Computed values

Ba3Te2Se (No. 71), hole-type charge carriers / HSE06 with spin–orbit coupling / highest power factor over relaxation time (300 K): 7.3 ×10¹⁰ W/(m K² s) / highest power factor over relaxation time (600 K): 23 ×10¹⁰ W/(m K² s) / highest power factor over relaxation time (900 K): 38 ×10¹⁰ W/(m K² s)
MgHg4SSe4 (No. 160) / DFT (PBEsol) / lowest optical phonon at the zone centre (negative if imaginary): 16.78 cm⁻¹
NaLi2CaAlSiN4 (No. 7) / an estimate of Ce³⁺'s light (PBEsol ΔSCF and a learned potential's force constants, scaled to measurement) / estimated energy of Ce³⁺'s 5d-4f emission: 2.05 eV
C11H9AgClN3S (No. 2) / r2SCAN+rVV10 / electron density of states mass: 11 m_e / effective density of conduction states at 300 K: 8.7e+20 per cm³ / distance to the next conduction band: 0.01 eV / hole mass: 13 m_e / hole density of states mass: 9.1 m_e / effective density of valence states at 300 K: 6.9e+20 per cm³
Au2SnGe (R-3m) / r2SCAN meta-GGA / states at the Fermi level: 0.45 per eV per atom
CaGa2As2 (No. 166), T = 600 K / r2SCAN meta-GGA / frequency below which heat is carried in 100 nm grains (50%): 74 cm-1 / frequency below which heat is carried in 100 nm grains (90%): 156 cm-1
LiAuF4 (No. 15) / r2SCAN meta-GGA / strongest infrared line: 371 cm-1 / strongest infrared line's intensity: 319 km/mol / total infrared intensity: 1418 km/mol / highest polar longitudinal frequency: 642 cm-1
pyroxene CaCoGe2O6 / r2SCAN+U / vibrational free energy (50 K): 70 meV/atom / vibrational free energy (100 K): 69 meV/atom / vibrational free energy (200 K): 60 meV/atom / vibrational free energy (298 K): 45 meV/atom / vibrational free energy (600 K): -39 meV/atom / vibrational free energy (1000 K): -205 meV/atom
AgMnF4 (P21/c) / r2SCAN+U / elastic constant (C11): 89.0 GPa / elastic constant (C12): 55.3 GPa / elastic constant (C13): 44.4 GPa / elastic constant (C22): 92.2 GPa / elastic constant (C23): 54.6 GPa / elastic constant (C33): 87.3 GPa
Ag2ScInO4 (P-3m1), electrons / r2SCAN with spin–orbit coupling / Seebeck coefficient at 600 K (doping 1e+18 per cm³): -468 μV/K / Seebeck coefficient at 600 K (doping 1e+19 per cm³): -273 μV/K / Seebeck coefficient at 600 K (doping 1e+20 per cm³): -107 μV/K
KIn2AcI6 (No. 146) / r2SCAN+rVV10 / volume: 48 Å³ per atom
Mn2Fe3Zn3 (No. 47) / DFT (PBEsol) / density of states within about 0.2 eV of the Fermi level: 0.770 states/eV per atom / spin polarisation near the Fermi level: -3.76 % / largest spin moment on one atom: 2.668 μB
CsNiBr3 (No. 194) / r2SCAN+U+rVV10 / distance to the next valence band of its spin: 0.00 eV
Hf2ON2 (No. 139), T = 300 K / r2SCAN meta-GGA / lattice thermal conductivity (a): 30 W/(m K) / lattice thermal conductivity (b): 30 W/(m K) / lattice thermal conductivity (c): 19 W/(m K)
PbNi2ScO6 (No. 146) / r2SCAN+U / calculated band gap with spin-orbit coupling: 0.00 eV
BaSbO2Cl (Cmcm) / r2SCAN meta-GGA / static permittivity: 10
Sc2NbCo9 (R-3m) / r2SCAN meta-GGA / density: 7.63 g/cm³
Li4GaTaO6 (No. 5) / r2SCAN meta-GGA / r2SCAN gap without the coupling: 4.70 eV
ScPd4Cu (No. 12) / r2SCAN meta-GGA / field gradient Vzz (Sc): -1.01 ×10²¹ V/m² / field gradient's asymmetry (Sc): 0.85 / quadrupole coupling size (Sc): 5.35 MHz / highest NQR line (Sc): 1.06 MHz / field gradient Vzz (Cu): 3.91 ×10²¹ V/m² / field gradient's asymmetry (Cu): 0.57
HfSnPtS6 (No. 8) / MACE-MPA-0+D3(BJ) (machine-learned potential) / shear modulus (Hill average): 25.10 GPa / Young's modulus (Hill average): 63.92 GPa / highest zone-centre vibration of the computed cell: 337.3 cm⁻¹ / energy of mixing from Sn2PtS6 and Hf2PtS6 in the C2/m structure: 1.420 meV/atom / Poisson's ratio (Hill average): 0.273
TlDySe2 (R-3m), Se vacancy, in the growth that favours it most / r2SCAN+rVV10 with HSE06 band edges (remark: further charges may be stable) / formation energy with Fermi level at valence band top (charge +2): 1.29 eV / formation energy with Fermi level at valence band top (charge +1): 1.77 eV / formation energy with Fermi level at valence band top (charge 0): 2.59 eV
Nb2Ru3Ge2 (No. 160) / r2SCAN with spin–orbit coupling (remark: The undoped crystal's own electrons and holes change the coefficient by 10 μV/K or more up to 10¹⁸ per cm³ at 300 K, up to 10¹⁹ at 600 K and up to 10²⁰ at 900 K, and the second set's often at heavier doping and lower temperature too. Those values, of which some even have their sign reversed, hang on the gap, and on giving electrons and holes the same relaxation time. HSE06 gives these bands a gap of 0.69 eV) / undoped conductivity over relaxation time (a, 300 K): 0.022 ×10¹⁸ per Ω m s / undoped conductivity over relaxation time (a, 600 K): 0.72 ×10¹⁸ per Ω m s / undoped conductivity over relaxation time (a, 900 K): 2.9 ×10¹⁸ per Ω m s / undoped conductivity over relaxation time (c, 300 K): 0.018 ×10¹⁸ per Ω m s / undoped conductivity over relaxation time (c, 600 K): 0.66 ×10¹⁸ per Ω m s / undoped conductivity over relaxation time (c, 900 K): 2.8 ×10¹⁸ per Ω m s
Pd3NiSe8 (No. 12), two-dimensional (2D) nanosheet, 2 layers thick / rVV10 / cleavage energy: 0.8 J/m²
ScRhZn2 (No. 139) / DFT (PBEsol) / lowest optical phonon at the zone centre (negative if imaginary): 141.3 cm⁻¹ / resistivity from phonons at 300 K (in the basal plane): 14.67 μΩ cm / resistivity from phonons at 300 K (along c): 19.83 μΩ cm / electron-phonon coupling constant λ: 0.331 / electrons' mean free path at 300 K: 8.488 nm
Li2BeGeSe4 (No. 82) / r2SCAN meta-GGA / hole mass (in the ab plane): 0.87 m_e / hole mass (along c): 0.53 m_e
NiPtP (No. 11) / r2SCAN meta-GGA / resistivity times mean free path along worst axis: 13.6 ×10⁻¹⁶ Ω m²
NiO(100) (Fm-3m) on top of InP(100) (F-43m) / r2SCAN+rVV10 with HSE06 band edges / valence offset (film less substrate): -1.14 eV / conduction offset (film less substrate): 2.11 eV
Tm2Ni12P7 (P-6), neutral P vacancy, site 1e at 2/3 1/3 0, P-rich / r2SCAN meta-GGA / defect formation energy: 1.8 eV
PbTiO3 (No. 11), (100) slab, terminated by Pb over O / r2SCAN meta-GGA / tensile surface stress averaged over directions: 0.2 N/m
SrRh2GeSi (No. 107) / r2SCAN meta-GGA / nearest neighbours (Rh–Si): 2.37 Å / nearest neighbours (Rh–Ge): 2.46 Å / nearest neighbours (Sr–Ge): 3.25 Å
KRuO3 (No. 148) / HSE06 hybrid DFT / calculated least direct gap: 2.20 eV / density: 4.30 g/cm³ / energy above competing phases: 31 meV/atom
CaLa2Si2 (P4/mbm), Ga substituting for Si, 1 in 12 / r2SCAN meta-GGA / lattice constant a: 7.838 Å / lattice constant c: 4.535 Å / mean distance from the doped site to its nearest neighbour: 2.510 Å / change in volume per atom: 0.548 %